- hexagonal LiO in P6<sub>3</sub>/mmc, [0001], [11-20] shear strain component = +3%: DFT-PBEsol lowest ω<sub>opt</sub>(Γ) (< 0 if imaginary) 128.5 cm-1, one-third of the trace of the high-frequency dielectric tensor 3.159, directionally averaged long-wavelength refractive index 1.777
- Mo6PtRh in Pm-3: DFT-r2SCAN mean density of states in a window of roughly ±0.2 eV centred on E<sub>F</sub> 1.181 states/eV per atom
- tetragonal BeCN<sub>2</sub> in I-4m2, n-type conduction: r2SCAN + spin-orbit coupling Seebeck coefficient α for a doping density of 1e+18/cm³ at 300 K -558 μV K⁻¹, Seebeck coefficient α for a doping density of 1e+19/cm³ at 300 K -361 μV K⁻¹, Seebeck coefficient α for a doping density of 1e+20/cm³ at 300 K -175 μV K⁻¹, Seebeck coefficient α for a doping density of 1e+21/cm³ at 300 K -55 μV K⁻¹
- orthorhombic LaIrO<sub>3</sub> in Pnma: DFT-r2SCAN (remark: without LO-TO splitting) ω<sub>max</sub>(Γ) 627 cm-1
- orthorhombic CuZn<sub>2</sub> in Pnma: DFT-r2SCAN hyperbolic bandwidth 0.00 eV, ⟨ε<sub>2</sub>^inter⟩ (800–2500 nm) 5.1
- rocksalt TmN: DFT-r2SCAN volume per atom 13.7 Å3/atom; vs lab value: volume 13.90 Å³/atom (diffraction)
- Pnma YAlO3(001) on R-3m RbSmO2(10-14): r2SCAN+rVV10 W<sub>sep</sub> 1.02 J m⁻², shortest interatomic distance across the interface 2.18 Å, interface dipole potential step ΔV 2.24 eV
- tetragonal Ti<sub>2</sub>Ir<sub>9</sub>Co in P4/mmm, Ir-site Ru (site 1 of 4), 1-in-36 replacement: DFT-PBEsol (remark: not the ground state) substitution energy E<sub>sub</sub> 0.18 eV
- orthorhombic Li<sub>8</sub>As<sub>2</sub>Po in Immm: DFT-r2SCAN hull distance 36 meV/atom, E<sub>coh</sub> 2.70 eV per atom, D<sub>calc</sub> 3.67 g/cc, energy of formation including the spin-orbit interaction -0.813 eV per atom
- TiS3 in P21/m, at 300 K: r2SCAN+rVV10 median group velocity of heat-carrying phonons along the direction of lowest thermal conductivity 2.3 km/s, median τ<sub>ph</sub> (heat carriers, lowest-κ direction) 49 ps
- tetragonal Re<sub>5</sub>B<sub>2</sub>P(114) surface in I4/mcm: DFT-r2SCAN E<sub>surf</sub> 2.27 J m⁻²
- Ca8ZnCo3Si8O28 in P-4: r2SCAN+U electron effective mass 0.50 m0
- rhombohedral Pd<sub>3</sub>InSnSe<sub>2</sub> in R-3m: DFT-PBEsol resistivity ρ at 300 K 109.3 μΩ cm
- CrCo2Sn in Fm-3m, on the lattice of CrRh2Sn: PBEsol+SOC total magnetic moment per atom 1.02 Bohr magnetons per atom
- tetragonal LaFeRuGe<sub>2</sub> in I-4m2: DFT-r2SCAN product of resistivity and electron mean free path along the least favourable axis 30.4 ×10⁻¹⁶ Ω m²
- F-43m BeTe(110) on P-4m2 AlInAs2(112) [zincblende (110)]: r2SCAN+rVV10 (remark: not checked against measurements) valence band discontinuity ΔE<sub>v</sub> (positive if higher in BeTe) -0.13 eV, conduction band discontinuity ΔE<sub>c</sub> (positive if higher in BeTe) 0.78 eV
- trigonal ZrOsAs in P31m, As-site Al (next to 6 Os and 3 Zr), 1-in-9 replacement: PET-MAD-S 1.6 (machine-learned potential) substitution energy E<sub>sub</sub> -1.05 eV
- SrMgP3O2N5 in P21/c, O vacancy, site 4e at 0.28 0.55 0.45, in the growth that favours it most: r2SCAN with HSE06 band edges (remark: further charges may be stable) defect formation energy E^f for a mid-gap Fermi level 1.35 eV
- monoclinic Ca<sub>8</sub>Pd<sub>2</sub>Sn in C2/m: DFT-r2SCAN ε<sub>1</sub> at 633 nm -5.8, imaginary part of the dielectric constant at a wavelength of 633 nm 11
- amorphous Hf33La26Al24Y17 oxide: r2SCAN+rVV10 (remark: a learned potential made the glass; this method failed its lab check; its conductivities tend to be low) κ<sub>AF</sub> at 100 K 0.398 W/m-K, κ<sub>AF</sub> at 150 K 0.548 W/m-K, κ<sub>AF</sub> at 200 K 0.657 W/m-K, κ<sub>AF</sub> at 250 K 0.735 W/m-K, κ<sub>AF</sub> at 400 K 0.857 W/m-K, κ<sub>AF</sub> at 500 K 0.895 W/m-K
- monoclinic MgCoCl<sub>4</sub> in P2/m: DFT-HSE06 largest sphere-integrated Co moment magnitude 2.69 Bohr magnetons
- orthorhombic Sr<sub>2</sub>CeO<sub>4</sub> in Pbam: DFT-r2SCAN electron effective mass m<sub>e</sub>* along the c direction 13 m0
- ZrPtGe in P21/m: PET-OMat-S (machine-learned potential) bulk elastic modulus 110 GPa
- L12 Ni3Sn in Pm-3m, 119Sn Mössbauer spectrum: DFT-r2SCAN δ(Sn) relative to CaSnO<sub>3</sub> or SnO<sub>2</sub> 1.41 mm/s, Sn quadrupole splitting 0.00 mm/s